Computed values

According to HSE06 + spin-orbit coupling, electrons in AgGa3As2Se2 (P-4m2) has a S at carrier concentration 1e+18 cm⁻³ and T = 900 K of -338 uV/K, a S at carrier concentration 1e+19 cm⁻³ and T = 900 K of -165 uV/K and a S at carrier concentration 1e+20 cm⁻³ and T = 900 K of -94 uV/K. At the r2SCAN level, Cs2Be3Se4 (Ibam) shows an E_above_hull of 0.0 meV/atom, a cohesion energy of 3.66 eV/atom and a ρ of 4.53 g cm⁻³. At the r2SCAN level, a dilute Y solute in IrPdB (Fdd2) (remark: it replaces Pd) shows a dissolution energy at saturation of 0.45 eV and a solute-induced volume change of 9.1 Å³ per solute atom. According to GW (G0W0@r2SCAN), 2H-CuScO2 (P63/mmc) has a renormalisation factor Z at the valence-band maximum of 0.68 and a Z_CBM of 0.78. At the r2SCAN level, ScPd6Cu5 (Cmmm) shows an elastic shear modulus of 47.7 GPa, a Young modulus of 131 GPa, a Poisson's ratio of 0.37, a ρ of 10 g cm⁻³, a bulk modulus of 164 GPa and a universal elastic anisotropy index of 4.7. At the r2SCAN+rVV10 level, RbHgAuSe2 (P2/c) shows an average Bader charge of Rb of 0.82 e, an average Bader charge of Hg of 0.41 e, an average Bader charge of Au of -0.10 e and an average Bader charge of Se of -0.56 e. According to a hybrid's calculation of manganese's light (HSE06 ΔSCF on r2SCAN+U's structure, scaled to measurement), Ca3Al3SbSi2O14 (P321) has a luminescence energy of divalent manganese of 1.998 eV. At the r2SCAN+U level, the (0001) surface of MoF3 (R-3c) (ending in half a plane of F over Mo, from the bulk band edges) shows a valence band maximum below the vacuum level of 7.88 eV. According to PBEsol, Zn2Hg4STe5 (P3m1) has an E_form of -0.23 eV/atom. At the r2SCAN+rVV10 with HSE06 band edges level, V_P in AgBiP2Se6 (R-3) (6c site (0, 0, 0.22)) (remark: further charges may be stable) shows an E_ZPL (electron capture, initial charge +1) of 1.09 eV, a Franck-Condon shift d_FC for capture of an electron by a center of charge +1 of 0.62 eV, a PL band maximum ħω_max for radiative capture of a CBM electron in charge state +1 of 0.47 eV and a luminescence band width at 300 K for capture of an electron by the defect with charge +1 of 0.43 eV. At the r2SCAN+rVV10 level, a-Al2O3-Ta2O5-TiO2 (31.2 mol% Al2O3 and 28.8 mol% Ta2O5, balance TiO2) (remark: a learned potential made the glass) shows a mass density of 5.43 g cm⁻³. According to HSE06, the (001) AuAsTe surface (C2/m) (13.1 Å thick layer) (remark: doubtful: it includes the strain energy of another functional's geometry) has an E_surf of 0.04 J/m². According to r2SCAN+rVV10, Sr2IrP (P21/m) has an unscreened plasma frequency of 1.58 eV, a √⟨v_F²⟩ of 2.94 ×10⁵ m/s, a bulk resistivity × electron mean free path of 63.9 ×10⁻¹⁶ Ω m², an ω_p,min of 0.44 eV, a maximum Drude plasma frequency of 2.53 eV and a product of bulk resistivity and mean free path (ρ_0λ) along the optimal axis of 25.7 ×10⁻¹⁶ Ω m². According to r2SCAN and HSE06, NaNpO2(CO3) (Pmn2_1) has a wavenumber of the highest-lying longitudinal polar phonon of 1616 1/cm. According to HSE06, MnScGaS4 (Imma) has a computed lowest direct bandgap of 0.66 eV. According to r2SCAN, Nb2O3 (R-3) (at 600 K) has a lattice thermal conductivity (k_L) of 5.7 W/(m·K), a lattice thermal conductivity without isotope scattering of 5.7 W/(m·K), a lattice thermal conductivity including grain-boundary scattering (100 nm grains) of 3.8 W/(m·K), a phononic thermal diffusivity of 2.0 mm²/s, a volumetric heat capacity at constant volume of 2.83 MJ/(m³ K) and a heat-capacity-weighted anharmonic phonon linewidth as a percentage of frequency of 2.0. According to r2SCAN, Ti5Sb3 (Pnma) has an unscreened plasma frequency of 1.00 eV, a √⟨v_F²⟩ of 1.02 ×10⁵ m/s, a bulk resistivity × electron mean free path of 54.7 ×10⁻¹⁶ Ω m², an ω_p,min of 0.98 eV, a maximum Drude plasma frequency of 1.04 eV and a product of bulk resistivity and mean free path (ρ_0λ) along the optimal axis of 50.1 ×10⁻¹⁶ Ω m². According to r2SCAN, the (10-11) Co3Ge2 surface (R-3m) (outermost layer CoGe, subsurface Ge) has an outward displacement of the outermost Ge atoms relative to the slab centre of 0.07 Å and an outward displacement of the outermost Co atoms relative to the slab centre of -0.16 Å. According to r2SCAN, ScHf3Cu2 (P4mm) has a computed band gap with SOC of 0.00 eV. According to LDA, ordered Sn0.75Si1.25GeC (Cm) has a mean density of states in a window of roughly ±0.4 eV centred on E_F of 0.088 states/eV per atom. At the r2SCAN level, CoRh4Zn2Ge (P4/mmm) shows an absorption cross section per unit volume of a small sphere in water from 400 to 700 nm of 13 μm²/μm³ and an absorption cross section per unit volume of a small sphere in water from 700 to 1350 nm of 4.3 μm²/μm³. At the r2SCAN level, HfPdAg (P4/nmm) shows a N(E_F) including spin-orbit coupling of 0.30 per eV per atom. At the r2SCAN+U level, Ra2CeUO6 (Fm-3m) shows a splitting between the highest spin-up and highest spin-down valence states of 1.75 eV. At the PBEsol level, rutile RuO2 (under biaxial strain of -2.25% in the (001) plane, other dimensions fixed) (remark: without LO-TO splitting) shows an ω_max(Γ) of 788 1/cm. Measurements on unstrained RuO2 (rutile, P42/mnm) find a highest zone-centre phonon of 715 cm⁻¹ (B2g, highest of Raman-active modes only, Raman scattering). At the r2SCAN level, HfTcRuSb (F-43m) shows a computed band gap of 0.00 eV. According to r2SCAN+rVV10, BiVO4 (Pbcn) has an E_form of -2.16 eV/atom. According to r2SCAN+rVV10 with HSE06 band edges, R-3m KLuS2(0001) on Fm-3m ThO2(111) has a band offset VBM(KLuS2) − VBM(ThO2) of 4.64 eV and a band offset CBM(KLuS2) − CBM(ThO2) of 1.89 eV. At the r2SCAN level, Sc2Au8Ga (Immm) shows a cell volume per atom of 18.1 Å3/atom. At the r2SCAN level, Nb12WAl3 (Pmmm) shows a 11 component of the elastic stiffness tensor in Voigt notation of 290 GPa, a 12 component of the elastic stiffness tensor in Voigt notation of 117 GPa, a 13 component of the elastic stiffness tensor in Voigt notation of 124 GPa, a 22 component of the elastic stiffness tensor in Voigt notation of 293 GPa, a 23 component of the elastic stiffness tensor in Voigt notation of 113 GPa and a 33 component of the elastic stiffness tensor in Voigt notation of 299 GPa. At the r2SCAN+rVV10 shifted to the HSE06 gap level, KTlSiS3 (C2/m) shows a RI (long-wavelength limit) of 2.23, a high-frequency dielectric constant of 4.99, a n(589 nm) of 2.35, a long-wavelength birefringence of 0.150, a birefringence (λ = 589 nm) of 0.189 and a V-number of 13. At the r2SCAN level, Ba7La (Fm-3m) shows an E_form of 0.08 eV/atom. At the HSE06 level, Li4MnSi2O7 (Cc) shows a maximum magnitude of the atomic-sphere moment μ(Mn) of 4.05 μ_B.